{"compound": "rubidium manganese chloride Rb₆Mn₃Cl₁₄", "space_group": "P3", "method": "Boltzmann equation in r2SCAN+U", "r2SCAN+U BTE mode-averaged phonon linewidth normalized by frequency at 300 K [%]": 10.8}
{"compound": "iridium oxide IrO₂", "space_group": "Pa3̄", "system": "+1.5% (001) biaxial strain", "method": "DFT-PBEsol", "average DOS within approximately ±0.4 eV of the Fermi level [states/eV per atom]": 0.624, "strain energy [meV per atom]": 6.510, "average in-plane stress (σxx + σyy)/2 (tensile > 0) [GPa]": 7.395}
{"compound": "NiPt", "space_group": "Pmmm", "method": "r2SCAN + spin-orbit coupling", "spin contribution to the magnetization [T]": 0.54, "experiment": "Ni0.5Pt0.5 (alloy, Fm-3m): saturation moment per atom 0.22 μB (average moment per atom)"}
{"compound": "intermetallic Sc₂Mg₂Pd", "space_group": "I4/mmm", "method": "DFT-r2SCAN", "reflectance at a wavelength of 450 nm [%]": 47, "reflectance at a wavelength of 550 nm [%]": 56, "reflectance at a wavelength of 633 nm [%]": 63, "reflectance at a wavelength of 650 nm [%]": 64}
{"compound": "Bi₃O₇Te", "space_group": "C222₁", "method": "DFT-r2SCAN", "Te–O nearest-neighbor distance [Å]": 1.98, "Bi–O nearest-neighbor distance [Å]": 2.24}
{"compound": "CeSnO4", "space_group": "P4/mmm", "system": "-4.5% biaxial strain in the (001) plane, other dimensions held", "method": "DFT-r2SCAN", "softest optical mode frequency at q = 0 (negative if unstable) [cm⁻¹]": -263.0}
{"compound": "beryllium silver vanadium oxide BeAgVO₄", "space_group": "I4̄", "method": "HSE06+BSE", "lowest direct exciton binding energy [eV]": 0.834, "lowest bright exciton energy [eV]": 2.932, "refractive index n at 589 nm with electron-hole interaction": 2.196}
{"compound": "CaGe₃S₄", "space_group": "Pm", "method": "r2SCAN+rVV10", "⟨V_Bader⟩(Ca) [Å^3]": 13.2, "⟨V_Bader⟩(Ge) [Å^3]": 17.5, "⟨V_Bader⟩(S) [Å^3]": 24.9}